Simulation summary

Within a learned potential, harmonic, at constant volume, on a structure that the potential relaxed and DFT didn't, tetragonal RbNaCdTe$_{2}$ (I-4m2) (element: Rb) is found to have a harmonic heat capacity at 298 K by a learned potential of 121.5 J/(mol K).
Within PBEsol, harmonic, orthorhombic MoGe$_{2}$ (molybdenum digermanide) (Pnma) (element: Ge) is found to have a ratio of the lowest phonon gap's upper edge to its lower (1 if there is no gap) by PBEsol of 1, a zero-point energy by PBEsol of 37.6 meV per atom, a vibrational entropy at 298 K by PBEsol of 83.4 J/(mol K), a mean frequency of Ge's vibrations by PBEsol of 195 cm⁻¹, a mean force constant of Ge by PBEsol of 177 N/m and a root-mean-square displacement of Ge along one axis at 0 K by PBEsol of 0.0364 Å.
Within PBEsol, harmonic, rhombohedral Li$_{3}$Ta$_{3}$Se$_{4}$S$_{2}$ (R3m) is found to have a ratio of the lowest phonon gap's upper edge to its lower (1 if there is no gap) by PBEsol of 1.21, a zero-point energy by PBEsol of 40.6 meV per atom, a vibrational entropy at 298 K by PBEsol of 329 J/(mol K) and a harmonic heat capacity at 298 K by PBEsol of 270 J/(mol K).
tetragonal ordered Ga$_{0.25}$Al$_{0.75}$As (P-4m2) was studied in PBEsol, where its lowest optical phonon at the zone centre (negative if imaginary) equals 72.59 cm⁻¹, its mean linear thermal expansion coefficient at 300 K equals 4.455 10⁻⁶/K, its mean Grüneisen parameter at 300 K equals 0.588, its heat capacity at constant pressure at 300 K equals 44.86 J/(mol K) and its entropy at 298.15 K equals 58.06 J/(mol K).
Within harmonic phonons (r²SCAN+U, with PBEsol+U's Born charges), rhombohedral Ni$_{3}$MnO$_{4}$ (R-3m) is found to have a mean phonon frequency by r2SCAN+U of 311 cm⁻¹, a top of the phonon spectrum by r2SCAN+U of 559 cm⁻¹, a zero-point energy by r2SCAN+U of 57.8 meV per atom and a harmonic heat capacity at 298 K by r2SCAN+U of 163.2 J/(mol K).
ScRu2Al (Fm-3m) was studied in PBEsol, quasi-harmonic to first order, at constant pressure, where its heat capacity at constant pressure at 300 K by PBEsol equals 96.0 J/(mol K).
NaCa4B3O9 (C2) was studied in a learned potential, harmonic, on a structure that the potential relaxed and DFT didn't, where its ratio of the lowest phonon gap's upper edge to its lower (1 if there is no gap) by a learned potential equals 1.3, its zero-point energy by a learned potential equals 88.6 meV per atom and its vibrational entropy at 298 K by a learned potential equals 284 J/(mol K).
Within PBEsol, harmonic, B2 TiZn is found to have a vibrational entropy at 298 K by PBEsol of 62.8 J/(mol K), a lowest phonon among the waves that double the cell (negative if imaginary) by PBEsol of 46 cm⁻¹, a highest phonon at Γ without the LO shift by PBEsol of 234 cm⁻¹, a mean phonon frequency by PBEsol of 185 cm⁻¹, a zero-point energy by PBEsol of 34.4 meV per atom and a ratio of the lowest phonon gap's upper edge to its lower (1 if there is no gap) by PBEsol of 1.
KBiF6 (potassium hexafluorobismuthate) (Fm-3m) (temperature: 300) was studied in self-consistent phonons (a learned potential corrected by PBEsol, on DFT's structure as the potential relaxed it when warm), where its lowest static frequency in the superlattice at 300 K by SCPH in a potential corrected to PBEsol equals 3 cm⁻¹, its static frequency of the softest mode that doubles the cell at 300 K by SCPH in a potential corrected to PBEsol equals 6 cm⁻¹, its static frequency of the lowest optical mode at Γ at 300 K by SCPH in a potential corrected to PBEsol equals 3 cm⁻¹, its anharmonicity σ at 300 K by SCPH as relaxed by a learned potential corrected to PBEsol equals 0.37, its vibrational free energy at 300 K by SCPH in a potential corrected to PBEsol equals -20.5 meV per atom and its vibrational entropy at 300 K by SCPH in a potential corrected to PBEsol equals 275.2 J/(mol K).
Within PBEsol, tetragonal LuAg$_{2}$ (I4/mmm) is found to have a lowest optical phonon at the zone centre (negative if imaginary) of 118.5 cm⁻¹, a mean linear thermal expansion coefficient at 300 K of 14.16 10⁻⁶/K, a thermal expansion coefficient across the c axis at 300 K of 13.92 10⁻⁶/K, a thermal expansion coefficient along the c axis at 300 K of 14.63 10⁻⁶/K, a mean Grüneisen parameter at 300 K of 1.937 and a heat capacity at constant pressure at 300 K of 75.81 J/(mol K).
In experiments on Li (Im-3m) at ambient pressure, the linear thermal expansion coefficient is 46 10⁻⁶/K (298 K) and the standard entropy is 29.1 J/(mol K) (298.15 K, evaluated compilation). In experiments on Li (bcc, Im-3m) at ambient pressure, the Grüneisen parameter is 0.9 and the heat capacity is 24.86 J/(mol K). Within PBE, Li (Im-3m) (at 1 GPa) is found to have a mean linear thermal expansion coefficient at 300 K of 30.26 10⁻⁶/K, a mean Grüneisen parameter at 300 K of 0.790, a heat capacity at constant pressure at 300 K of 23.14 J/(mol K) and an entropy at 298.15 K of 26.64 J/(mol K).
hexagonal Zr$_{5}$Sn$_{3}$ (P6$_{3}$/mcm) was studied in a learned potential, quasi-harmonic to first order, at constant pressure, on a structure that the potential relaxed and DFT didn't, where its heat capacity at constant pressure at 300 K by a learned potential equals 192.0 J/(mol K).
CdHgTe2 (P3m1) was studied in PET-OMAD-S (machine-learned potential), where its lowest optical phonon at the zone centre (negative if imaginary) equals 19.45 cm⁻¹, its mean linear thermal expansion coefficient at 300 K equals 8.145 10⁻⁶/K, its thermal expansion coefficient across the c axis at 300 K equals 3.267 10⁻⁶/K, its thermal expansion coefficient along the c axis at 300 K equals 17.90 10⁻⁶/K, its mean Grüneisen parameter at 300 K equals 0.821 and its heat capacity at constant pressure at 300 K equals 98.32 J/(mol K).
Within a learned potential, quasi-harmonic to first order, at constant pressure, on a structure that the potential relaxed and DFT didn't, tetragonal Mg(BF$_{4}$)I (P4$_{2}$/ncm) is found to have a heat capacity at constant pressure at 300 K by a learned potential of 132.3 J/(mol K).
Within PET-MAD, harmonic (on a structure that the potential relaxed and DFT didn't), orthorhombic CaY$_{2}$Al$_{2}$ (Cmmm) (element: Ca) is found to have a ratio of the lowest phonon gap's upper edge to its lower (1 if there is no gap) by a learned potential of 1.08, a zero-point energy by a learned potential of 31.2 meV per atom, a vibrational entropy at 298 K by a learned potential of 168.5 J/(mol K), a harmonic heat capacity at 298 K by a learned potential of 117.0 J/(mol K), a mean frequency of Ca's vibrations by a learned potential of 131 cm⁻¹ and a root-mean-square displacement of Ca along one axis at 298 K by a learned potential of 0.119 Å.
When AgBiSe2 (P-3m1) is measured, the standard entropy is 205 J/(mol K) (298 K, EMF). Within a learned potential, harmonic, on a structure that the potential relaxed and DFT didn't, AgBiSe2 (P-3m1) is found to have a ratio of the lowest phonon gap's upper edge to its lower (1 if there is no gap) by a learned potential of 1, a zero-point energy by a learned potential of 17.0 meV per atom and a vibrational entropy at 298 K by a learned potential of 193.6 J/(mol K).
In experiments on TaN (phase not stated), the heat capacity is 9.7 cal/(mol K) (293 K). Within PBEsol, harmonic, at constant volume, TaN (I41md) is found to have a harmonic heat capacity at 298 K by PBEsol of 37.2 J/(mol K).
triclinic CuInSi$_{4}$As$_{4}$ (P1) (temperature: 300) was studied in self-consistent phonons (a learned potential corrected by r²SCAN, on DFT's structure as the potential relaxed it when warm), where its vibrational free energy at 300 K by SCPH in a potential corrected to r2SCAN equals -1.5 meV per atom, its vibrational entropy at 300 K by SCPH in a potential corrected to r2SCAN equals 285 J/(mol K), its temperature from which it is stable by SCPH in a potential corrected to r2SCAN equals 0.0 K and its anharmonicity σ, without zero-point motion, at 300 K by SCPH in a potential corrected to r2SCAN equals 0.18.
Measurements on BaTiO3 (P4mm) find a heat capacity of 24.49 cal/(mol K) (298 K). rhombohedral BaTiO3 (R3m) was studied in PBEsol, harmonic, at constant volume, where its harmonic heat capacity at 298 K by PBEsol equals 101.0 J/(mol K).
rhombohedral SnCdSe$_{2}$ (R-3m) was studied in PBEsol, where its lowest optical phonon at the zone centre (negative if imaginary) equals 69.63 cm⁻¹, its mean linear thermal expansion coefficient at 300 K equals 19.87 10⁻⁶/K, its mean Grüneisen parameter at 300 K equals 2.277, its heat capacity at constant pressure at 300 K equals 101.88 J/(mol K) and its entropy at 298.15 K equals 185.92 J/(mol K).
tetragonal CdZn$_{2}$S$_{3}$ (I-4m2) was studied in PET-OMAD-S (machine-learned potential), where its lowest optical phonon at the zone centre (negative if imaginary) equals 61.41 cm⁻¹, its mean linear thermal expansion coefficient at 300 K equals 5.800 10⁻⁶/K, its mean Grüneisen parameter at 300 K equals 0.672, its heat capacity at constant pressure at 300 K equals 137.04 J/(mol K) and its entropy at 298.15 K equals 190.50 J/(mol K).
Experimentally, AlP (F-43m) has a heat capacity of 42.14 J/(mol K) (300 K, handbook value). Within r²SCAN, quasi-harmonic to first order, at constant pressure, wurtzite AlP (P63mc) is found to have a heat capacity at constant pressure at 300 K by r2SCAN of 41.0 J/(mol K).
Within r²SCAN, quasi-harmonic to first order, at constant pressure, with the electrons' part, if any, NdGd(BO3)2 (P21/m) is found to have a heat capacity at constant pressure at 300 K by r2SCAN of 169 J/(mol K).
Within PET-OMAD-S (machine-learned potential), half-Heusler LuPtSb is found to have a lowest optical phonon at the zone centre (negative if imaginary) of 133.0 cm⁻¹, a mean linear thermal expansion coefficient at 300 K of 10.69 10⁻⁶/K, a mean Grüneisen parameter at 300 K of 1.878, a heat capacity at constant pressure at 300 K of 74.04 J/(mol K) and an entropy at 298.15 K of 122.94 J/(mol K).
tetragonal BAlP$_{2}$ (P-4m2) was studied in PET-OMAD-S (machine-learned potential), where its lowest optical phonon at the zone centre (negative if imaginary) equals 168.3 cm⁻¹, its mean linear thermal expansion coefficient at 300 K equals 4.025 10⁻⁶/K, its thermal expansion coefficient across the c axis at 300 K equals 8.089 10⁻⁶/K, its thermal expansion coefficient along the c axis at 300 K equals -4.103 10⁻⁶/K, its mean Grüneisen parameter at 300 K equals 0.675 and its heat capacity at constant pressure at 300 K equals 74.80 J/(mol K).
When Mo3Si (Pm-3n) is measured, the linear thermal expansion coefficient is 6.98 10⁻⁶/K (A15, 298 to 1273 K), the heat capacity is 93.1 J/(mol K) (single crystal, 298 K) and the standard entropy is 25.4 cal/(mol K) (298 K). A15 trimolybdenum silicide (Mo3Si) (Pm-3n) was studied in PET-OMAD-S (machine-learned potential), where its lowest optical phonon at the zone centre (negative if imaginary) equals 148.9 cm⁻¹, its mean linear thermal expansion coefficient at 300 K equals 5.594 10⁻⁶/K, its mean Grüneisen parameter at 300 K equals 1.611, its heat capacity at constant pressure at 300 K equals 89.96 J/(mol K) and its entropy at 298.15 K equals 98.16 J/(mol K).
LiMoO2 (P-1) was studied in r²SCAN, harmonic, where its ratio of the lowest phonon gap's upper edge to its lower (1 if there is no gap) by r2SCAN equals 1, its zero-point energy by r2SCAN equals 73.3 meV per atom and its vibrational entropy at 298 K by r2SCAN equals 58.4 J/(mol K).
In experiments on HfB2 (P6/mmm), the linear thermal expansion coefficient is 5.7 10⁻⁶/K, the heat capacity is 49.45 J/(mol K) (AlB2 type) and the standard entropy is 10.2 cal/(mol K) (298 K). AlB2-type hafnium diboride (HfB2) (P6/mmm) was studied in PET-OMAD-S (machine-learned potential), where its mean linear thermal expansion coefficient at 300 K equals 4.858 10⁻⁶/K, its mean Grüneisen parameter at 300 K equals 1.146, its heat capacity at constant pressure at 300 K equals 50.61 J/(mol K) and its entropy at 298.15 K equals 45.93 J/(mol K).
Mg3CdAg4 (Im-3m) was studied in PET-OMAD-S (machine-learned potential), where its mean linear thermal expansion coefficient at 300 K equals 23.01 10⁻⁶/K, its mean Grüneisen parameter at 300 K equals 2.257, its heat capacity at constant pressure at 300 K equals 199.68 J/(mol K) and its entropy at 298.15 K equals 316.56 J/(mol K).
In the lab, CsF (Fm-3m) shows a linear thermal expansion coefficient of 31.7 10⁻⁶/K (B1, 303 to 348 K), a Grüneisen parameter of 1.49 (expansion), a heat capacity of 51.97 J/(mol K) (298 K) and a standard entropy of 92.8 J/(mol K) (298 K). rock-salt cesium fluoride (CsF) (Fm-3m) was studied in PBEsol, where its mean linear thermal expansion coefficient at 300 K equals 35.09 10⁻⁶/K, its mean Grüneisen parameter at 300 K equals 1.790, its heat capacity at constant pressure at 300 K equals 51.36 J/(mol K) and its entropy at 298.15 K equals 92.56 J/(mol K).
Experiment gives GaF3 (R-3c) a standard entropy of 96 J/(mol K) (298 K) and a refractive index of 1.457 (at 589 nm). Within PBEsol, rhombohedral GaF$_{3}$ (gallium fluoride) (R-3c) is found to have an entropy at 298.15 K of 86.92 J/(mol K), a long-wavelength refractive index (mean over directions) of 1.531 and a birefringence (extraordinary less ordinary index) of 0.010.
B2 ScCd was studied in PET-OMAD-S (machine-learned potential), where its mean linear thermal expansion coefficient at 300 K equals 13.92 10⁻⁶/K, its mean Grüneisen parameter at 300 K equals 1.543, its heat capacity at constant pressure at 300 K equals 48.98 J/(mol K) and its entropy at 298.15 K equals 79.72 J/(mol K).